Calculated properties

At the G0W0 from HSE06 level, β-LiGaO2 (geometry: r2SCAN) shows a calculated band-gap energy of 6.69 eV. In experiments on it, the band gap is 5.6 eV (orthorhombic).

According to PBEsol+D3(BJ), Cd4 Sb2 Se1 (I4/mmm) has a calculated band-gap energy of 0.00 eV.

According to HSE, Ca2 Cl2 O8 S2 (C2/m) has a calculated band-gap energy of 3.89 eV.

At the DD-r2SCANH level, half-Heusler TiPtGe (F-43m) shows a calculated band-gap energy of 1.42 eV.

According to GGA-PBEsol, B3 In1 N4 (Cm) (+0.5% equibiaxial strain in (001)) has a calculated band-gap energy of 0.78 eV.

At the r²SCAN level, In1 Y1 Zn1 (P63/mmc) shows a calculated band-gap energy of 0.00 eV.

According to LDA, RhAs (P63/mmc) has a calculated band-gap energy of 0.00 eV. When RhAs (B31, Pnma) is measured, the band gap is 0 eV (a metal, no gap).

At the HSE level, Al1 Ca1 I1 O6 (P-31c) shows a calculated band-gap energy of 5.06 eV.

At the LDA+SOC level, monoclinic wolframite-type CuWO4 (+3% equibiaxial strain in (010)) (remark: not the ground state) shows a calculated band-gap energy of 0.00 eV. In experiments on CuWO4 (phase not stated), the band gap is 2.3 eV (approximate, n-type).

According to r²SCAN, Ga3 Sn1 Sr2 Zn4 (P-4m2) has a calculated band-gap energy of 0.00 eV.

At the GW (G0W0 from r2SCAN) level, Ag1 Tb1 Te2 (P-421m) (remark: 4f levels left out) shows a calculated band-gap energy of 1.68 eV.

According to HSE, Hf1 Li1 Rh1 Sn1 (F-43m) has a calculated band-gap energy of 1.74 eV.

At the HSE level, a random alloy of Pb0.743Sn0.257Te (Fm-3m) shows a calculated band-gap energy of 0.82 eV.

According to HSE, N2 Nb1 O6 Sr4 Ta1 (Amm2) has a calculated band-gap energy of 1.88 eV.

According to HSE, Cl9 Cs3 Np1 Tl2 (P-3m1) has a calculated band-gap energy of 1.64 eV.

At the HSE level, delafossite CuGaO2 shows a calculated band-gap energy of 2.50 eV. As measured, it has a band gap of 2.55 eV (powder, optical absorption).